Calculated properties

PBE0 gives Cd2 Eu1 P2 (P-3m1, #164) a calculated band gap of 1.54 eV. In the lab, it shows a band gap of 1.23 eV (4 K, infrared transmission edge). GGA-PBEsol gives Co1 Rh1 V2 (P4/mmm, #123) (on the lattice of V2RhPt) a calculated band gap of 0.00 eV. HSE06+D3 predicts that C28H30O2N8Se8S4 (P-1, #2) has a calculated band gap of 2.21 eV. r²SCAN gives Gd2NiZn3 (Pmm2) (+1.5% uniaxial strain along [010]) a calculated band gap of 0.00 eV.